Compound; Symmetry; System; measured; Functional; Remark; Result
WC-type MoP; -; under uniaxial strain of +1.6% in the [0001] direction; -; DFT-r2SCAN; -; bulk resistivity at room temperature 11.6 μΩ·cm
BaPt2Al2; P4/nmm; -; -; DFT-r2SCAN; -; "width of the hyperbolic energy window 0.00 eV; C* 9; color coordinate L* 83; CIELAB a* 0.00; yellowness (b*) 9; plasma energy (minimum over polarisation directions) 3.07 eV"
CsRbZrI6; P-4n2; -; -; r²SCAN+rVV10; -; "crystal density 4.62 g/cm3; crystal binding energy relative to isolated atoms 3.25 eV/atom"
Li; Fm-3m; -; "Li (bcc, Im-3m): Young's modulus 11.7 GPa; Li (phase not stated): shear modulus 4.2 GPa (83 K, low reliability)"; DFT-PBEsol; -; "density of electronic states g(E) within roughly 0.4 eV on either side of the Fermi level 0.489 states/eV per atom; Hill-averaged shear modulus GH 5.73 GPa; Hill-averaged Young's modulus 15.13 GPa; elastic modulus C11 16.41 GPa; elastic modulus C12 12.73 GPa; elastic modulus C44 11.68 GPa"
CuMnBr4; P-42c; -; -; r²SCAN+rVV10; the magnetic order is undecided; net magnetization 0.67 Bohr magnetons per atom
Sc5Sn3; P63/mcm; -; volume 22.85 Å³/atom (diffraction); DFT-r2SCAN; -; mean atomic volume 23.4 Å³/atom
CaSiN; P4/nmm; -; -; DFT-r2SCAN; -; net magnetization 0.00 Bohr magnetons per atom
Cs2NaAlH6; Fm-3m; -; -; r²SCAN+rVV10; -; "largest Brillouin scattering figure of merit n⁷p²/ρv 144 10⁻⁹ m² s/kg; pressure derivative of the average refractive index (dn/dP) 14.68 10⁻³ per GPa; max. stress optical coefficient (SOC) 11.8 per TPa; maximum acousto-optic figure of merit M2 for longitudinal waves 6.65 10⁻¹⁵ s³/kg"
SrTl2In2; I4/mmm; wavelength: 300, thickness: 10; -; PBEsol, for the best-conducting or the mean polarisation; -; lowest plasmon energy (best-conducting or mean polarization) 9.90 eV
BiSbSeTe2; C2/m; ultrathin sheet, 2-layer-thick film; -; PET-OMAD-S+D3(BJ) (machine-learned potential); -; energy of cleavage 0.70 J m⁻²
CeSiO4; I41/amd; -; -; DFT-HSE06; -; calculated band gap 3.19 eV
α-MoB2; P6/mmm; -; -; PET-OMAD-S (machine-learned potential); without LO-TO splitting; highest Γ-point phonon frequency 849 cm^-1
GdZrH4; P4/mmm; -; -; DFT-r2SCAN; -; ΔEf -0.68 eV/atom
PtSnSe; Pca21; -; -; r²SCAN+rVV10; -; mean atomic volume 20.7 Å³/atom
GdLuAu2; Fm-3m; -; -; DFT-r2SCAN; -; "largest atom-resolved magnetic moment 7.12 μ_B; spontaneous magnetization 0.00 T; unsigned degree of spin polarisation at EF 0.0 %; energy of the lowest non-ferromagnetic order relative to the ferromagnetic state -17 meV per magnetic atom"
LiMoO2(AsO4); Pna21; -; -; DFT-HSE06; -; calculated band gap 4.29 eV